Computed values

## InKS2 (space group I-42d)
PET-OMAD-S (machine-learned potential) results
remark: without LO-TO splitting
highest zone-center phonon: 336 cm-1

## Ca2SiO4 (space group P-3m1)
HSE06@PBE results
theoretical smallest direct gap: 5.982 eV

## BaPd2Ge (space group P63/mmc)
DFT-PBEsol results
resistivity at 300 K of a square wire 8 nm wide: 19.5 μΩ cm

## Ti3O (space group P-31m)
DFT-r2SCAN results
volume: 13.6 Å³/atom
experimental value: Ti3O (P-31c): volume = 13.72 Å³/atom (diffraction)

## VLi4I6F (space group Cm)
r2SCAN+U+rVV10 results
remark: the magnetic order is undecided
largest atomic moment: 2.00 μB
magnetisation: 0.00 T
lead of parallel spins over the best other order: 0.0 meV per magnetic atom

## Ti2Ta (space group I4/mmm)
DFT-PBE results
theoretical band gap: 0.00 eV

## ordered Hf0.5Zr0.5N (space group P4/mmm)
DFT-PBE results
density of states within about 0.4 eV of the Fermi level: 0.322 states/eV per atom
energy of mixing from ZrN and HfN in the Fm-3m structure: 0.504 meV/atom

## NiMgAs (space group F-43m)
PET-OMAD-S (machine-learned potential) results
remark: without LO-TO splitting
highest zone-center phonon: 286 cm-1

## FeNaS2 (space group I-42d)
DFT-PBE results
density: 2.59 g/cm³
energy above competing phases: 41 meV/atom
cohesive energy: 3.74 eV/atom

## TiZnNa2O4 (space group P2_1)
DFT-r2SCAN results
magnetic moment: 0.00 μB/atom

## Ag4AsO4Cl (space group I-4)
a fit to the RPA's screening (on r2SCAN's bands) results
inverse range of the screening: 1.35 Å⁻¹

## TaZrCN (space group P4/mmm)
DFT-PBEsol results
bulk modulus: 297 GPa

## CaMg2Sb2 (space group P-3m1)
GW (G₀W₀@PBE) results
theoretical smallest direct gap: 2.013 eV

## AgGeI3 (space group P3m1)
r2SCAN+D4 results
density: 5.21 g/cm³
energy above competing phases: 54 meV/atom

## Rh2ScGe (space group I4/mmm)
DFT-r2SCAN results
magnetic moment: 0.00 μB/atom

## TaHfN2 (space group P-6m2)
DFT (LDA) results
density of states within about 0.2 eV of the Fermi level: 0.306 states/eV per atom
mean Fermi velocity: 5.177 10⁵ m/s

## Zr3Nb2BeSi3 (space group P63/mcm)
DFT-r2SCAN results
volume: 16.6 Å³/atom

## RuZrSi (space group P-62m)
DFT-PBE results
magnetic moment: 0.00 μB/atom

## SnHfS4 (space group I-4)
DFT-PBEsol results
volume: 27.7 Å³/atom

## AgLiO2 (space group Pmna)
DFT-HSE06 results
theoretical least direct gap: 2.61 eV
density: 5.28 g/cm³
energy above competing phases: 119 meV/atom

## MgBC (space group P-6m2)
DFT-r2SCAN results
width of the clear window above the lowest plasmon: 0.00 eV
width of the hyperbolic range of photon energy: 0.00 eV
chroma C*: 22
lightness L*: 97
redness a*: -8
yellowness b*: 21

## MoS3 (space group P-1)
r2SCAN+rVV10 results
density: 3.80 g/cm³
energy above competing phases: 268 meV/atom
cohesive energy: 4.28 eV/atom

## cubic BiK3
DFT-HSE06 results
theoretical band gap: 0.78 eV

## SiC (space group P3m1), -1% uniaxial strain along [1-100]
DFT-PBEsol results
volume: 10.7 Å³/atom
experimental value: unstrained SiC (R3m): volume = 10.35 Å³/atom (diffraction)